Computed values

HfNb2VC4 [P4/mmm] by PET-MAD-S 1.6 (machine-learned potential) (remark: without LO-TO splitting) → highest phonon wavenumber at q = 0 (without LO–TO splitting) 677 cm⁻¹
Br2Cl4Cs2Si [No. 139] by GGA-PBEsol (remark: without LO-TO splitting) → highest phonon wavenumber at q = 0 (without LO–TO splitting) 412 cm⁻¹
Mo4Nb2Ta [No. 160] by PET-OMAD-S (machine-learned potential) (remark: without LO-TO splitting) → highest phonon wavenumber at q = 0 (without LO–TO splitting) 229 cm⁻¹
BeCd4Se6Zn [No. 8] by GGA-PBEsol (remark: without LO-TO splitting) → highest phonon wavenumber at q = 0 (without LO–TO splitting) 454 cm⁻¹
BrSe2Tl5 [No. 140] by r²SCAN+rVV10 (remark: without LO-TO splitting) → highest phonon wavenumber at q = 0 (without LO–TO splitting) 130 cm⁻¹
21R-CSi by r²SCAN (remark: without LO-TO splitting) → highest phonon wavenumber at q = 0 (without LO–TO splitting) 961 cm⁻¹ [expt.: CSi (3C (zinc blende), F-43m): highest zone-centre phonon 797.5 cm⁻¹ (292 K, FTIR reflectance)]
GaAlP2 [R-3m] by GFN1-xTB (tight binding) (remark: without LO-TO splitting) → highest phonon wavenumber at q = 0 (without LO–TO splitting) 433 cm⁻¹
YCoF5 [C2/c] by r²SCAN+U (remark: without LO-TO splitting) → highest phonon wavenumber at q = 0 (without LO–TO splitting) 550 cm⁻¹
NpO2(IO3) [Pna21] by r²SCAN (remark: without LO-TO splitting) → highest phonon wavenumber at q = 0 (without LO–TO splitting) 838 cm⁻¹
HfPt2Se5Te [No. 156], -0.8% biaxial strain in the (0001) plane by r²SCAN+D3(BJ) (remark: without LO-TO splitting) → highest phonon wavenumber at q = 0 (without LO–TO splitting) 232 cm⁻¹
MnWB [P4/mbm] by HSE (remark: doubtful; without LO-TO splitting) → highest phonon wavenumber at q = 0 (without LO–TO splitting) 579 cm⁻¹
MgZr3N [Pmmm], -2.4% uniaxial strain along [100] by PET-OMAD-S (machine-learned potential) (remark: without LO-TO splitting) → highest phonon wavenumber at q = 0 (without LO–TO splitting) 599 cm⁻¹